crystal & symmetry & system & method & result & measured \\
\hline
CuP4S3Br & P-1 & - & r2SCAN+rVV10 & theoretical Kane energy of the transition across the least direct gap 0.11 eV & - \\
fcc copper & - & at 1.5 gigapascals & TPSS & density of states within about 0.2 eV of the Fermi level 0.292 states/eV per atom; mean Fermi velocity 11.10 10⁵ m/s & - \\
AlN & Fm-3m & - & r2SCAN+rVV10 & volume 8.2 Å³/atom & AlN (P63mc): volume = 10.43 Å³/atom (diffraction) \\
HfMoO$_{4}$(SeO$_{3}$) & P1, #1 & - & hybrid DFT (HSE06) & theoretical band gap 5.07 eV & - \\
Cs$_{2}$MgHgF$_{6}$ & P$\bar{3}$m1, #164 & - & hybrid DFT (HSE06) & theoretical least direct gap 5.22 eV & - \\
rock-salt scandium antimonide & Fm$\bar{3}$m, #225 & - & DFT (PBEsol) & resistivity at 300 K 15.3 μΩ cm & - \\
Cs8Cu7Cl16 & Immm & - & DFT (r2SCAN) & theoretical least direct gap 0.74 eV & - \\
WAs$_{2}$ (tungsten diarsenide) & C2/m, #12 & - & r2SCAN+rVV10 & magnetic moment 0.00 μB/atom & - \\
VSeS & P63mc & - & r2SCAN+rVV10 & density 4.69 g/cm³; energy above competing phases 36 meV/atom; cohesive energy 4.52 eV/atom & - \\
MgNi$_{2}$C & P4/mmm, #123 & - & DFT (r2SCAN) & volume 13.1 Å³/atom & - \\
NaSrAlF$_{6}$ & F$\bar{4}$3m, #216 & - & DFT (PBE) & magnetic moment 0.00 μB/atom & - \\
Sr$_{4}$CrOsTc$_{2}$O$_{12}$ & P4/m, #83 & transition: Curie & r2SCAN linear response, mean field & mean-field Curie temperature by linear response 945 K & - \\
NaSr2GdO4 & Cmmm & - & DFT (r2SCAN) & density 5.44 g/cm³; energy above competing phases 18 meV/atom; cohesive energy 5.45 eV/atom & - \\
BaPdSn$_{3}$ & I4mm, #107 & - & DFT (r2SCAN) & volume 27.3 Å³/atom & - \\
Ti(SCN)$_{2}$Cl$_{2}$ & P$\bar{1}$, #2 & - & r2SCAN+rVV10 & formation energy -0.57 eV/atom & - \\
Y$_{2}$Mo$_{4}$Al$_{3}$B$_{6}$ & R$\bar{3}$m, #166 & - & r2SCAN+rVV10 & density 6.08 g/cm³; energy above competing phases -31 meV/atom; cohesive energy 6.07 eV/atom; states at Fermi level 0.50 per eV per atom & - \\